Computed values

| Compound | Space group | System | Functional | Remark | Result | measured |
|---|---|---|---|---|---|---|
| LaCd | Cmcm | - | SG4 | - | mean atomic volume 28 A^3/atom | LaCd (Pm-3m): volume = 29.66 Å³/atom (diffraction) |
| Zn8AgLa3 | R3m | - | r²SCAN | - | mean atomic volume 20 A^3/atom | - |
| Mn4YLaSi4 | P4/mmm | - | r²SCAN | - | mean Bader basin volume V_Bader of La 21.1 Å³; mean Bader basin volume V_Bader of Y 15.6 Å³; mean Bader basin volume V_Bader of Mn 14.0 Å³; mean Bader basin volume V_Bader of Si 21.0 Å³ | - |
| CdNiSnO4 | Imma | 119Sn Mössbauer spectrum | r²SCAN | - | δ_IS (Sn, rel. to CaSnO3 or SnO2) 0.32 mm/s; Sn quadrupole splitting 1.01 mm/s; EFG V_zz (Sn) -11.2 ×10²¹ V/m²; EFG asymmetry parameter η at the Sn site 0.75 | - |
| ordered Mg0.125Zn0.875Se | F-43m | Mg on the Zn site, 4b lattice site, (x, y, z) = (0.5, 0.5, 0.5), growth limit where this defect forms most easily | r²SCAN with HSE06 band edges | - | ΔH_f (E_F = E_VBM + E_g/2) 0.04 eV | - |
| CoSi2/Si(110) contact, with Te segregated at the interface | - | - | r²SCAN | - | interfacial energy 1.30 J m-2 | - |
| Al5Ga4Ni(001) | P4/mmm | spin-restricted | r²SCAN | - | surface energy per unit area 0.7 J m-2 | - |
| MgV3(SO4)6 | P1 | - | r²SCAN+U | - | mean Bader basin volume V_Bader of Mg 4.6 Å³; mean Bader basin volume V_Bader of V 7.6 Å³; mean Bader basin volume V_Bader of S 3.4 Å³; mean Bader basin volume V_Bader of O 15.4 Å³ | - |
| ZnVC | C2/m | - | r²SCAN | the magnetic order is undecided | max. atomic moment 0.14 μ_B; magnetic polarization J 0.00 T; absolute spin polarisation at the Fermi level 0.00 %; energy by which FM order is favored over the best competing order 0.0 meV per magnetic atom | - |
| GeS | I4/m | - | r²SCAN+rVV10 shifted to the HSE06 gap | - | ordinary refractive index at 589 nm 3.36; n_c(589 nm) 3.01 | GeS (Pnma): refractive index = 3.267 (at 589 nm) |
| Cr3Pt13 | Amm2 | - | MVS | not the ground state | mean density of states in a window of roughly ±0.4 eV centred on E_F 1.026 states/eV per atom; spin polarisation of the electronic states near the Fermi level 46.87 %; max. atomic spin moment m_s 3.274 μ_B | - |
| InMgAc2 | Fm-3m | - | r²SCAN | - | mean atomic volume 35 A^3/atom | - |
| C32H28Br2CuN4 | P-1 | - | r²SCAN+rVV10 shifted to the HSE06 gap | - | principal refractive index at 589 nm (22° from b) 1.76; index of refraction at 589 nm for light polarized 41° from the c-axis 1.92; index of refraction at 589 nm for light polarized 50° from the c-axis 1.97 | - |
| GaZnAuAg2 | P2_1/m | - | r²SCAN | - | Drude plasma energy ħΩ_p 6.71 eV; rms electron group velocity at E_F 10.1 ×10⁵ m/s; resistivity–mean free path product (ρλ) 11.8 ×10⁻¹⁶ Ω m²; lowest plasma frequency ω_p 5.82 eV; highest plasma frequency ω_p in any direction 7.90 eV; ρλ along the most favorable axis 8.84 ×10⁻¹⁶ Ω m² | - |
| Gd2O3 | Ia-3 | Gd migration by the vacancy mechanism, charge: 3, path: the easiest | r²SCAN on a learned potential's paths | - | E_mig 2.31 eV | - |
| ordered Ge1.5Sn1.5C | Cm | - | PET-OMat-S (machine-learned potential) | - | bulk modulus 72 GPa | - |